First-principles data

We ran DFT (PBEsol) on cubic Ag-Sn compound Ag₃Sn (Pm-3m, no. 221) and found that its volume is 18.2 Å³ per atom. When Ag3Sn (Pmmn) is measured, the volume is 18.49 Å³/atom (diffraction).

When RbNi2Se2 (I4/mmm) is calculated with r2SCAN+rVV10, the density is 5.78 g/cm³, the energy above competing phases is 42 meV/atom, the cohesive energy is 3.84 eV/atom and the states at Fermi level is 0.59 per eV per atom.

We ran HSE06 hybrid DFT on pyrite-type cadmium peroxide and found that its calculated least direct gap is 3.09 eV, its density is 6.38 g/cm³ and its energy above competing phases is 177 meV/atom.

We ran r2SCAN with independent particles and G0W0's gap on monoclinic barium amide (C2/m, no. 12) (gap: G0W0, wavelength: 589, thickness: 500) and found that its electronic permittivity by independent particles is 2.66.

We ran r2SCAN+U on monoclinic MoSrSiO₅ (C2/c, no. 15) and found that its density is 4.72 g/cm³ and its energy above competing phases is 2 meV/atom.

When cubic Ca₂TiO₄ (calcium titanium oxide) (Fd-3m, no. 227) is calculated with HSE06 hybrid DFT, the calculated least direct gap is 5.87 eV, the density is 3.40 g/cm³ and the energy above competing phases is 105 meV/atom.

When niccolite (nickel arsenide) (under an applied pressure of 8 GPa) is calculated with PET-OMAD-S (machine-learned potential), the volume is 13.3 Å³ per atom. In experiments on NiAs (P63/mmc) at ambient pressure, the volume is 14.07 Å³/atom (diffraction).

We ran r2SCAN meta-GGA on orthorhombic Ca-Sn compound CaSn (Cmcm, no. 63) and found that its density is 4.35 g/cm³, its energy above competing phases is -44 meV/atom, its cohesive energy is 3.42 eV/atom and its states at Fermi level is 0.41 per eV per atom.

We ran r2SCAN meta-GGA on cubic Cs₂BiNpO₆ (cesium bismuth neptunium oxide) (Fm-3m, no. 225) and found that its density is 7.71 g/cm³, its energy above competing phases is 68 meV/atom and its cohesive energy is 4.66 eV/atom.

When Dy2OS2 (Pnma) is calculated with Boltzmann equation in r2SCAN, the share of the lattice thermal conductivity that is tunnelling between modes at 300 K by the Boltzmann equation in r2SCAN is 3 %, the mean lattice thermal conductivity at 300 K by the Boltzmann equation in r2SCAN is 4.37 W/(m K), the ratio of the lattice thermal conductivity in r2SCAN at 300 K in the best direction to that in the worst is 3.1, the lattice thermal conductivity in r2SCAN at 300 K in the worst direction is 2.25 W/(m K) and the mean width of the phonons, as a share of their frequency, in r2SCAN at 300 K is 1.6 %.

We ran r2SCAN+rVV10 on orthorhombic TlCuFe₂S₄ (thallium copper iron sulfide) (Fmm2, no. 42) and found that its largest altermagnetic splitting is 0.46 eV, its mean altermagnetic splitting is 0.079 eV and its lead of the best altermagnetic order over the best other is 3.0 meV per magnetic atom.

When rhombohedral AlCrV₂O₆ (aluminum chromium vanadium oxide) (R3, no. 146) is calculated with r2SCAN+U, the density is 4.77 g/cm³ and the energy above competing phases is 16 meV/atom.

When cubic Sc₄GeAs₃ (Pm-3m, no. 221) is calculated with r2SCAN meta-GGA, the volume is 20.6 Å³ per atom.

When cubic lithium (Im-3m, no. 229) (under biaxial strain of +0.8% in the (001) plane) is calculated with r2SCAN meta-GGA, the calculated band gap is 0.00 eV. In the lab, unstrained Li (bcc, Im-3m) shows a band gap of 0 eV (a metal, no gap).

When tetragonal CaMo₂As₂ (calcium molybdenum arsenide) (I4/mmm, no. 139) is calculated with vdW-DF, the lowest optical phonon at the zone centre (negative if imaginary) is 86.01 cm⁻¹.

When antifluorite sodium selenide is calculated with HSE06 hybrid DFT, the calculated band gap is 3.02 eV.

We ran r2SCAN meta-GGA on rhombohedral NaAuF₂ (sodium gold fluoride) (R-3m, no. 166) and found that its net magnetic moment is 0.00 μB per atom.

We ran PET-MAD-S 1.6 (machine-learned potential) on tetragonal W₂GeSi₃ (P4mm, no. 99) and found that its bulk modulus is 191 GPa.

When rhombohedral MgZnO₂ (magnesium zinc oxide) (R-3m, no. 166) is calculated with DFT (PBEsol), the lattice constant a is 3.007 Å, the lattice constant c is 14.62 Å, the density is 5.295 g/cm³ and the mean distance to the nearest neighbour is 2.111 Å.

We ran r2SCAN+rVV10 on monoclinic Tl₂Cu₂Hf₃Se₈ (thallium copper hafnium selenide) (C2/m, no. 12) and found that its share of the heat-carrying phonons' scattering that is by four-phonon collisions at 300 K by the Boltzmann equation in r2SCAN is 17 % and its lattice thermal conductivity in its best direction at 300 K by the Boltzmann equation in r2SCAN is 2.07 W/(m K).

We ran HSEsol on orthorhombic Cs₂CuSb (cesium copper antimonide) (Cmcm, no. 63) and found that its formation energy is -0.39 eV per atom.

When hexagonal hafnium diboride is calculated with DFT (PBE), the density of states within about 0.4 eV of the Fermi level is 0.090 states/eV per atom.

When tetragonal GaBP₂ (P-4m2, no. 115) (under biaxial strain of +2% in the (001) plane) is calculated with HSE06@PBE, the calculated band gap is 1.32 eV.

We ran DFT (PBEsol) on rock-salt niobium carbide (Fm-3m, no. 225) (uniaxially strained by +1.2% along [110]) and found that its density is 7.859 g/cm³, its mean distance to the nearest neighbour is 2.222 Å, its shortest distance from C to its first shell of neighbours is 2.222 Å, its longest distance from C to its first shell of neighbours is 2.233 Å and its mean transverse strain is -0.281 %. When unstrained NbC (NaCl type, Fm-3m) is measured, the density is 7.79 g/cm³ (X-ray density).